DFT results

chalcopyrite CuFeS2 by BLYP → longitudinal acoustic velocity (v_L) 4.99 km/s, transverse sound velocity v_t 2.54 km/s, T_D 315 K; vs experimental value: longitudinal speed of sound 4.72 km/s (tetragonal chalcopyrite, ceramic, 300 K, ultrasonic 5 MHz transducer), transverse speed of sound 2.536 km/s (tetragonal chalcopyrite, ceramic, 300 K, ultrasonic 5 MHz transducer), Debye temperature 294 K (chalcopyrite)
Mo [Im-3m] by MS2 → longitudinal acoustic velocity (v_L) 6.65 km/s, transverse sound velocity v_t 3.58 km/s, T_D 475 K; vs experimental value: longitudinal speed of sound 6300 m/s (typical value), transverse speed of sound 3350 m/s (bcc), Debye temperature 450 K (calorimetric, low-temperature limit)
PdIn [Pm-3m] by BEEF-vdW → longitudinal acoustic velocity (v_L) 3.61 km/s, transverse sound velocity v_t 1.61 km/s, T_D 202 K
AgGdGe [P-62m] by DFT-PBEsol → longitudinal acoustic velocity (v_L) 4.20 km/s, transverse sound velocity v_t 2.40 km/s, T_D 289 K
melt-quenched amorphous Si0.7B0.15La0.15O1.85 by r²SCAN+rVV10 (remark: a learned potential made the glass) → longitudinal sound speed c_L 5.26 km/s, transverse speed of sound 3.02 km/s
melt-quenched amorphous SiBOxNy (Si:B = 76:24, O:N = 95:5) by r²SCAN+rVV10 (remark: a learned potential made the glass) → longitudinal sound speed c_L 5.61 km/s, transverse speed of sound 3.28 km/s
Heusler Pd2HfAl [Fm-3m] by revPBE+D3 → longitudinal acoustic velocity (v_L) 4.39 km/s, transverse sound velocity v_t 1.58 km/s, T_D 212 K; vs experimental value: Debye temperature 182 K (polycrystal, calorimetric, T³ term of the low-temperature heat capacity)
Te3Y [Cmcm] by BEEF-vdW → longitudinal acoustic velocity (v_L) 2.86 km/s, transverse sound velocity v_t 1.60 km/s, T_D 149 K; vs experimental value: Debye temperature 184 K (in the charge-density-wave state, from the low-temperature heat capacity, on a single crystal)